[r²SCAN+U] BiFe0.125Al0.875O3 [R3c], random alloy: average magnitude of the local Fe spin moment (atomic spheres) = 3.93 μ_B
[r²SCAN+rVV10] Al2Cu2Se3S(101) surface [#5]: surface energy γ = 0.70 J/m^2
[r²SCAN] hexagonal-diamond Ge [P63/mmc]: energy above hull (E_hull) = 16 meV/atom, E_coh per atom = 3.86 eV atom⁻¹, density = 5.28 g/cc; vs experiment: Ge (Fd-3m): density 5.323 g/cm³ (at STP); Ge (diamond structure, Fd-3m): cohesive energy 3.85 eV per atom (single crystal)
[r²SCAN, against HSE06's band edges] Sn2ZnO5 [#63], zinc-site copper: donor ionization energy = 1.73 eV, min(E_T − E_V, E_C − E_T) for the deepest defect level = 1.01 eV
[GGA-PBEsol] pyrochlore Sc2Si2O7 [Fd-3m] (remark: doubtful: two programs disagree under PBEsol): minimum optical phonon frequency ω_min at the Γ point (imaginary modes negative) = -33.83 cm⁻¹
[r²SCAN] Pd3Pt3Cu2 [Pmmm]: mean Bader atomic volume of palladium = 14.4 Å^3, mean Bader atomic volume of platinum = 16.7 Å^3, mean Bader atomic volume of copper = 10.4 Å^3
[HSE] ZnSiAsP [I212121] (remark: doubtful: it includes the strain energy of another functional's geometry): energy of mixing ΔE_mix (reference states: ZnSiP2 and ZnSiAs2, both in space group I-42d) = 8.050 meV/atom
[r²SCAN] Sr3Ga3Ge2TaO14(21-31) surface [#150]: surface energy γ = 1.22 J/m^2
[r²SCAN] Ba2N2F [#15]: shortest N–N distance = 1.28 Å, nearest-neighbour bond length d(Ba–N) = 2.51 Å, nearest-neighbour bond length d(Ba–F) = 2.85 Å
[vdW-DF2] beta-cadmium tellurite: a-axis lattice constant = 7.787 Å, unit-cell edge length b = 14.958 Å, cell length c = 11.439 Å; vs experiment: a = 7.458, b = 14.522, c = 11.046 Å (293 K, diffraction, on the paper's own axes)
[r²SCAN+rVV10 and r²SCAN] PrKGeSe4 [#4] (remark: signs depend on the cell's orientation): e34 coefficient = 0.03 C m⁻², e36 coefficient = -0.03 C m⁻²
[CHGNet 0.3.0 (machine-learned potential)] LaPdSn [P-62m]: minimum optical phonon frequency ω_min at the Γ point (imaginary modes negative) = 20.50 cm⁻¹
[rigid-ion Morse (force field)] baddeleyite (zirconia) (remark: doubtful): relative energy E_rel (reference: P42/nmc structure) = -12.64 meV/atom
[r²SCAN+U+rVV10] tungsten tetrachloride [#2] (remark: without LO-TO splitting): top zone-centre optical mode = 364 cm⁻¹
[r²SCAN] Mn4AuGaC2 [P-6m2]: reflectance at a wavelength of 450 nm = 49 %, reflectance at a wavelength of 550 nm = 55 %, reflectance at a wavelength of 633 nm = 56 %, reflectance at a wavelength of 650 nm = 56 %
[vdW-DF-cx] KCsTeSe [#156]: calculated VBM–CBM gap = 0.56 eV
[HSE] GaAlN2 [P3m1], (10-10) surface, ending in GaN over AlN, from the bulk band edges: surface IP = 6.45 eV
[r²SCAN] LaCuGa2Al4 [P4/mmm]: K_0 = 88 GPa
[r²SCAN] cubic barium stannate [#221]: electron Fröhlich coupling constant α = 1.21, electron Fröhlich polaron binding energy E_pol = 71.7 meV, electron large-polaron effective mass = 0.243 m₀, hole Fröhlich coupling constant α = 3.55, hole Fröhlich polaron binding energy E_pol = 217.4 meV, hole large-polaron effective mass = 4.229 m₀
[PET-OMat-S (machine-learned potential)] SnZrS4 [#82]: minimum optical phonon frequency ω_min at the Γ point (imaginary modes negative) = 61.68 cm⁻¹
[r²SCAN + SOC] ScCuCaTe3 [#11] (remark: The undoped crystal's own electrons and holes change the coefficient by 10 μV/K or more up to 10¹⁹ per cm³ at 600 K and up to 10²⁰ at 900 K, and the second set's often at heavier doping and lower temperature too. Those values, of which some even have their sign reversed, hang on the gap, and on giving electrons and holes the same relaxation time. r2SCAN usually makes a gap too narrow. HSE06 gives these bands a gap of 0.70 eV): intrinsic thermopower along the third most conductive direction at 300 K = 350 μV/K, intrinsic thermopower along the third most conductive direction at 600 K = 271 μV/K, intrinsic thermopower along the third most conductive direction at 900 K = 251 μV/K
[HSE] zinc metagermanate [#15]: calculated VBM–CBM gap = 3.87 eV
[r²SCAN] Cu6Pt5Co [#189] (remark: doubtful): K_0 = 206 GPa
[r²SCAN] LaPdGa3 [Cmcm]: G = 45.0 GPa, Young's modulus E = 116 GPa, ν = 0.29, density = 7.65 g/cc, bulk modulus (K) = 93.4 GPa, universal anisotropy = 0.22